- ordered NiRuCo2Si1.5Ge0.5 (space group Pm, no. 6): DFT (PBEsol) cell volume per atom 11.3 Å³/atom
- UPd2Al3 (space group P6/mmm, no. 191): r2SCAN meta-GGA Al 3p orbital occupancy per atom 2.2, Al 3p-band center vs. EF (occupied states) -3.33 eV
- BaMoO3(SeO3) (space group P2_1/c, no. 14), (010) facet, outermost layer half a layer of O, subsurface O, Mo, half a layer of O and Se, from the bulk band edges: r2SCAN meta-GGA surface IP 7.98 eV
- Mg6PdO8 (space group Fm-3m, no. 225), Mg_i migration, ion charge: 2, path: the easiest: r²SCAN on a learned potential's paths Em 2.39 eV
- ZnAlInTiO6 (space group R3, no. 146): evGW@r²SCAN computed energy band gap 5.97 eV
- MgZr2 (space group R-3m): r2SCAN meta-GGA E_f 0.04 eV/atom
- VRuIrPt (space group Pmmm): r2SCAN meta-GGA ρλ product along the least favorable axis 12.3 ×10⁻¹⁶ Ω m²
- Ba2SrBi2 (space group P-3m1, no. 164): LMBJ hole conductivity effective mass (directional harmonic mean) 0.292 mₑ
- Ti2TaGaH (space group P4/mmm, no. 123), (100) facet: r2SCAN meta-GGA surface energy σ 1.96 J m-2
- ZrTiPd2Si2 (space group R3m): DFT-LDA cell volume per atom 17.0 Å³/atom
- RhPdZn2 (space group Fm-3m, no. 225): r2SCAN meta-GGA real permittivity ε′ at 633 nm -0.62, ε″(633 nm) 18
- Cd5Ga2Se8 (space group I-4m2, no. 119): r²SCAN+rVV10 shifted to the HSE06 gap computed absorption threshold measured from the band-gap energy 0.05 eV, direct optical absorption onset E_onset at 10 μm⁻¹ 3.06 eV, absorption coefficient at 589 nm from direct transitions 3.5 per μm, ideal PCE at 0.5 μm absorber thickness (direct transitions only) 25.0 %
- NaLiZrSe3 (space group P21/m): r2SCAN meta-GGA E_hull 28 meV per atom, E_coh per atom 4.17 eV/atom, crystallographic density Dx 4.16 g/cm3
- Pd3Pt on amorphous Al2O3: r²SCAN with HSE06 band edges (remark: a learned potential made the glass; doubtful) Schottky barrier to the valence band 3.25 eV
- Sr8Al7 (space group P2_13, no. 198): r2SCAN meta-GGA crystallographic density Dx 2.85 g/cm3
- KMnF3 (potassium manganese trifluoride) (space group I4/mcm, no. 140): r²SCAN+U maximum sphere-projected spin moment 4.24 μ_B, average spin splitting in the highest 1 eV of occupied states 0.001 eV, avg. spin splitting (CBM to CBM + 1 eV) 0.002 eV, energy by which the best altermagnetic configuration is favored over the best non-altermagnetic one 4.8 meV per magnetic atom [experiment: KMnF3 (Pnma): ordered moment 4.8 μB (for Mn, 10 K, neutron powder diffraction)]
- normal spinel magnesium orthostannate (space group Fd-3m, no. 227): r2SCAN meta-GGA bulk elastic modulus 158 GPa
- Ru2AlGe (space group Fm-3m): r2SCAN meta-GGA density of states at the Fermi level 0.46 per eV per atom
- Cs3VO3S (space group P2_1/m, no. 11): r²SCAN+rVV10 conduction-band effective mass 3.80 mₑ
- monoclinic barium disilicate: r2SCAN meta-GGA dimensionless Fröhlich coupling strength for electrons 3.48, electron polaron binding energy 162 meV, effective mass of the electron polaron 1.0 mₑ, Fröhlich electron-phonon coupling parameter for holes 12.0, average longitudinal optical (LO) phonon energy 44 meV
- LiThCu4 (space group Cmmm), (110) surface: r2SCAN meta-GGA (remark: on the ThCu side of (110), C next to Th, H to Cu and Th) r2SCAN CH4* dissociation barrier 0.70 eV, dissociative adsorption barrier of gas-phase CH4 (r2SCAN) 0.51 eV, DFT-r2SCAN transition-state energy for bond cleavage in CH4 0.51 eV
- Rh6CuNiAl4 (space group I4/mmm, no. 139): r2SCAN meta-GGA E_f -0.77 eV/atom
- Sc3Zr3IrTe2 (space group P-62m, no. 189): PBEsol with spin–orbit coupling superconducting gap Δ 0.093 meV, London magnetic penetration depth 87 nm, coherence length in the superconducting state 440 nm, γ (with electron-phonon mass enhancement) 23 mJ/(K² mol of formula units), density of states at the Fermi level for both spins 0.74 per eV per atom, plasma frequency 2.8 eV
- Na3PaGe2S6 (space group C2/m): r2SCAN meta-GGA conduction-band effective mass 47.00 mₑ